DFT results

orthorhombic lanthanum lutetium oxide, -3.6% biaxial strain in the (100) plane
functional: DFT (r2SCAN)
lattice constant a: 6.211 Å
lattice constant b: 8.085 Å
lattice constant c: 5.616 Å
density: 8.524 g/cm³
mean distance to the nearest neighbour: 2.207 Å
shortest distance from O to its first shell of neighbours: 2.166 Å

defect chalcopyrite cadmium indium telluride (I-4), at 4 GPa
functional: hybrid DFT (HSE06)
calculated smallest direct gap: 1.662 eV
experiment: CdIn2Te4 (I-4) at ambient pressure: smallest direct gap = 1.25 eV

tetragonal BCl (P42/nmc), at 2 GPa
functional: rVV10
volume: 18.6 Å³/atom
experiment: BCl (P42/nmc) at ambient pressure: volume = 22.29 Å³/atom (diffraction)

Ni3Au2Zn3 (P-4m2), -1.5% uniaxial strain along [001]
functional: DFT (r2SCAN)
volume: 13.2 Å³/atom

P4/mmm K2PdCl4(001) on R-3c Al2O3(01-12)
functional: r²SCAN+rVV10 with HSE06 band edges
valence offset (film less substrate): 0.284 eV
conduction offset (film less substrate): -4.86 eV

monoclinic C12H16Br2N2Na2O7S2 (C2), p-type carriers
functional: HSE06 + spin-orbit coupling
remark: The holes are so heavy that they may hop rather than move in bands, which the calculation assumes
Seebeck coefficient at 900 K (doping 1e+18 per cm³): 783 μV/K
Seebeck coefficient at 900 K (doping 1e+19 per cm³): 585 μV/K
Seebeck coefficient at 900 K (doping 1e+20 per cm³): 385 μV/K
Seebeck coefficient at 900 K (doping 1e+21 per cm³): 178 μV/K

trigonal Rb3YTa2O8 (P-3m1)
functional: DFT (r2SCAN)
electron density of states mass: 0.50 m_e
effective density of conduction states at 300 K: 8.8e+18 per cm³
distance to the next conduction band: 0.17 eV
hole mass: 4.5 m_e
hole density of states mass: 9.5 m_e
effective density of valence states at 300 K: 7.3e+20 per cm³

tetragonal Ba2In3Ga4Ge (P-4m2)
functional: DFT (r2SCAN)
states at the Fermi level per eV per atom of its element (Ge 4p): 0.28

tetragonal Mg2SiGeBi4 (I-4)
functional: PET-OMat-S (machine-learned potential)
elastic constant C44: 15.09 GPa
Poisson's ratio (Hill average): 0.364
longitudinal speed of sound in a polycrystal: 2.786 km/s
transverse speed of sound in a polycrystal: 1.287 km/s
elastic Debye temperature: 131.7 K

tetragonal Ba7Pt2Au2In (I4/mmm)
functional: DFT (r2SCAN)
magnetic moment: 0.00 μB/atom

monoclinic Ag2Au2Zn (C2/c)
functional: DFT (r2SCAN)
interband ε2 (3 eV): 3.6
interband ε2 (5 eV): 4.3

Co(0001) deposited on HfO2(110) (polar orthorhombic hafnia type)
functional: r²SCAN+rVV10
remark: this method failed a lab check: a work of adhesion's change between two substrates
work of separation: 1.75 J/m²
work of adhesion (at most twice the metal's surface energy): 1.75 J/m²
contact angle: 108 degrees

orthorhombic KCa2IO6 (Pmn21)
functional: DFT (r2SCAN)
mean Bader basin volume (K): 19.0 Å³
mean Bader basin volume (Ca): 12.6 Å³
mean Bader basin volume (I): 8.4 Å³
mean Bader basin volume (O): 15.6 Å³

P63/mmc C(0001)/Pnna GeAsSe(001) interface
functional: r²SCAN+rVV10
shortest distance across: 3.29 Å
interface dipole: -0.168 eV

tetragonal Sr2IBr3 (P-4m2)
functional: DD-PBE0
calculated smallest direct gap: 6.020 eV

GeRuO3 (Pmn21)
functional: DFT (r2SCAN)
formation energy: -1.35 eV/atom

trigonal MgCd2Zn3S6 (P3m1)
functional: MACE-MPA-0 (machine-learned potential)
formation energy: -0.83 eV/atom

tetragonal ScHfGa6 (P4/mmm)
functional: DFT (r2SCAN)
interband ε2 (0.5 eV): 133
interband ε2 (0.75 eV): 46
interband ε2 (1 eV): 26
interband ε2 (1.25 eV): 21
interband ε2 (1.5 eV): 21
interband ε2 (2 eV): 27

cubic Ca6Mg2Rh (Fm-3m)
functional: DFT (r2SCAN)
field gradient Vzz (Ca): -2.00 ×10²¹ V/m²
field gradient's asymmetry (Ca): 0.00
quadrupole coupling size (Ca): 1.97 MHz
highest NQR line (Ca): 0.423 MHz
field gradient Vzz (Mg): 0.00 ×10²¹ V/m²
field gradient Vzz (Rh): 0.00 ×10²¹ V/m²

cubic Rb2NaRhF6 (Fm-3m)
functional: DFT (r2SCAN)
mean phonon frequency (Rb): 85 cm-1
mean phonon frequency (Na): 221 cm-1
mean phonon frequency (Rh): 257 cm-1
mean phonon frequency (F): 280 cm-1

monoclinic Ca2FeVO6 (P21/c)
functional: hybrid DFT (HSE06)
calculated least direct gap: 2.62 eV

monoclinic strontium carbide (C2/m)
functional: HSE06+BSE
binding energy of the lowest direct exciton: 0.883 eV
refractive index at 589 nm with excitons: 1.976

BiNiSe (P3m1)
functional: r²SCAN+rVV10
formation energy: -0.24 eV/atom

rhombohedral RbEuS2 (R-3m)
functional: r²SCAN+rVV10
magnetisation: 0.61 T
spin polarisation at Fermi level: 100 %

trigonal Hf2VSe3Te3 (P3m1)
functional: r²SCAN+rVV10
density: 7.154 g/cm³
mean distance to the nearest neighbour: 2.710 Å
lattice constant a: 3.768 Å
lattice constant c: 19.40 Å
mean distance from the V site to its 6 nearest neighbours: 2.658 Å

orthorhombic Na2Fe(PO4)F (Pbcn)
functional: r²SCAN+U
field gradient Vzz (Fe): 18.0 ×10²¹ V/m²
field gradient's asymmetry (Fe): 0.20
field gradient Vzz (P): -1.99 ×10²¹ V/m²
field gradient's asymmetry (P): 0.69

orthorhombic MgAgAu2 (Pmmn)
functional: DFT (r2SCAN)
field gradient Vzz (Mg): -0.17 ×10²¹ V/m²
field gradient's asymmetry (Mg): 0.49
quadrupole coupling size (Mg): 0.838 MHz
highest NQR line (Mg): 0.241 MHz
field gradient Vzz (Ag): 3.14 ×10²¹ V/m²
field gradient's asymmetry (Ag): 0.35

monoclinic BiCo2GaS6 (P21/m)
functional: DFT (r2SCAN)
electron effective mass: 1.30 m_e

monoclinic CsSO3Cl (P21/c)
functional: DFT (r2SCAN)
electron density of states mass: 2.8 m_e
effective density of conduction states at 300 K: 1.2e+20 per cm³
distance to the next conduction band: 0.03 eV
hole mass: 49 m_e
hole density of states mass: 27 m_e
effective density of valence states at 300 K: 3.6e+21 per cm³

orthorhombic copper(III) oxide (Fdd2)
functional: DFT (r2SCAN)
vibrational free energy (50 K): 73 meV/atom
vibrational free energy (100 K): 71 meV/atom
vibrational free energy (200 K): 64 meV/atom
vibrational free energy (298 K): 50 meV/atom
vibrational free energy (600 K): -28 meV/atom
vibrational free energy (1000 K): -186 meV/atom

LiCaGaN2 (P21/c), (010) surface, ending in CaGaN over LiN
functional: DFT (r2SCAN)
surface energy: 1.45 J/m2

orthorhombic EuAl2Se4 (Cccm)
functional: r²SCAN+rVV10
highest phonon frequency: 445 cm-1
mean phonon frequency: 182 cm-1
Debye temperature of the mean phonon frequency: 350 K
widest phonon gap: 80 cm-1
zero point energy: 33.9 meV/atom
isochoric specific heat at 298 K: 0.307 J/(g K)